HSE06 run on AgAuS (Cc, no. 9) finished: calculated band gap = 1.15 eV
B3LYP run on zinc blende cadmium telluride (F-43m, no. 216), +3% equibiaxial strain in (001) finished: calculated band gap = 1.62 eV [observed: unstrained CdTe (zinc blende, F-43m): band gap 1.5 eV]
r²SCAN+rVV10 run on CsPaSe3 (P6_3/mmc, no. 194) finished: calculated band gap = 0.90 eV
LDA run on YTaSe4 (P2/c, no. 13) finished: calculated band gap = 0.42 eV
HSE06 run on silica (I2_13, no. 199) finished: calculated band gap = 7.65 eV [observed: SiO2 (quartz, P3121): band gap 9.0 eV (approximate)]
r2SCAN run on tungsten disulfide (P6_3/mmc, no. 194), -3% equibiaxial strain in (0001) finished: calculated band gap = 1.06 eV [observed: unstrained WS2 (2H, P63/mmc): band gap 1.3 eV (bulk)]
HSE06 run on glauberite sodium calcium sulfate finished: calculated band gap = 7.61 eV
HSE06 run on chalcopyrite ZnSiP2 (I-42d) finished: calculated band gap = 1.97 eV [observed: band gap 2.13 eV (77 K, pseudodirect or indirect, weak, E perpendicular to c, possibly defect-related, absorption)]
HSE06@PBE run on rock salt sodium chloride finished: calculated band gap = 6.46 eV [observed: band gap 8.5 eV (rock-salt, approximate)]
DD-r²SCANH with spin-orbit coupling run on NaSbBr2F2 (P-1) finished: calculated band gap = 5.06 eV
HSE06@PBE run on GaBP2 (P3m1, no. 156), +1.2% equibiaxial strain in (0001) finished: calculated band gap = 1.15 eV
GFN1-xTB (tight binding) run on boron nitride (Fmm2, no. 42), +3% equibiaxial strain in (010) finished: calculated band gap = 3.55 eV [observed: unstrained BN (phase not stated): band gap 6.0 eV (indirect)]
PBE0@PBE run on In3Se2S (Cm, no. 8) finished: calculated band gap = 1.59 eV
PBEsol run on CsAsBr4 (Cmmm, no. 65) finished: calculated band gap = 1.64 eV
HSE06@PBE run on RbLiBi2O6 (R3, no. 146) finished: calculated band gap = 0.57 eV
GW (G₀W₀@PBE) run on wurtzite magnesium selenide (P6_3mc, no. 186), under 3 GPa pressure finished: calculated band gap = 4.33 eV [observed: MgSe (zinc blende, F-43m) at ambient pressure: band gap 4.05 eV (300 K)]
HSE06 run on strontium aluminum fluoride (C2/c, no. 15) finished: calculated band gap = 9.30 eV
r2SCAN run on GdPdAs (Pnma, no. 62) finished: calculated band gap = 0.00 eV
HSE06 run on zinc blende copper(I) chloride (F-43m, no. 216) finished: calculated band gap = 2.43 eV [observed: band gap 3.4 eV (4 K)]
PW91 run on TaV (Pm-3m, no. 221) finished: calculated band gap = 0.00 eV
r²SCAN+rVV10 run on Cs2LiRhCl6 (Fm-3m, no. 225) finished: calculated band gap = 1.56 eV
HSE06 run on Os2SnGe2 (Pbcn, no. 60) finished: calculated band gap = 0.60 eV
GW (G₀W₀@r²SCAN) run on barium titanate (C222_1, no. 20), start: r²SCAN finished: calculated band gap = 3.92 eV [observed: BaTiO3 (P4mm): band gap 3.4 eV]
an optimally tuned hybrid with spin-orbit coupling run on mercury(II) bromide iodide (Pmmn, no. 59) finished: calculated band gap = 2.68 eV [observed: HgIBr (alloy, Cmc21): band gap 2.7 eV (approximate absorption edge from UV-vis diffuse reflectance)]
LDA run on cubic sodium sulfide, -1% equibiaxial strain in (001) finished: calculated band gap = 2.34 eV
an optimally tuned hybrid run on BeP2O4F4 (I-4, no. 82) finished: calculated band gap = 11.96 eV
HSE06 run on Cs4Sb2O5 (Cm) finished: calculated band gap = 3.81 eV
PBE+D3 run on GeSiC2 (P-6m2, no. 187) finished: calculated band gap = 1.57 eV
r²SCAN+D3 run on CaF2·5H2O (C2, no. 5) finished: calculated band gap = 6.31 eV
r²SCAN+U run on Rb2KCoF6 (Fm-3m), no spin finished: calculated band gap = 3.91 eV
HSE06 run on BiSbSeS2 (R3m) finished: calculated band gap = 1.12 eV
r2SCAN run on Be2AlB2 (R-3m, no. 166) finished: calculated band gap = 0.00 eV